Calculated properties

Experiment gives Ti3SiC2 (P63/mmc) a Sommerfeld coefficient of 5.208 mJ/(mol K²). At the PBEsol with the coupling to phonons level, Ti3SiC2 (P63/mmc) shows a Sommerfeld coefficient γ of 6.44 mJ/(mol K²). In experiments on NbC0.5 (alloy, orthorhombic), the Sommerfeld coefficient is 0.839 mJ/(mol K²). According to PBEsol with the coupling to phonons, diniobium carbide (P-3m1) has a Sommerfeld coefficient γ of 4.44 mJ/(mol K²). When RhGe (Pnma) is measured, the Sommerfeld coefficient is 3.54 mJ/(mol K²) (below 6 K, from the heat capacity, on a polycrystal). At the PBEsol with the coupling to phonons level, rhodium germanide (Pnma) shows a Sommerfeld coefficient γ of 3.84 mJ/(mol K²). Measurements on ZrB12 (Fm-3m) find a Sommerfeld coefficient of 4.4 mJ/(mol K²) (at low temperatures, from the heat capacity, on a single crystal). According to PBEsol with the coupling to phonons, ZrB12 (Fm-3m) has a Sommerfeld coefficient γ of 4.71 mJ/(mol K²).